First-principles data

HSE06 predicts that orthorhombic KSi₃P₃ [Pbam, no. 55] has a calculated band-gap energy of 2.13 eV.
r2SCAN+rVV10 gives rhombohedral RaB₂H₆ [R3m, no. 160] a calculated band-gap energy of 4.03 eV.
HSE06 gives cubic double perovskite Sr₂CrNbO₆ (alternating spin-up and spin-down (111) planes) a calculated band-gap energy of 3.89 eV. In the lab, Sr2CrNbO6 (Fm-3m) shows a band gap of 2.36 eV (diffuse reflectance).
r2SCAN+D3(BJ) gives monoclinic CaZrP₂O₈ [C2/m, no. 12] a calculated band-gap energy of 4.33 eV.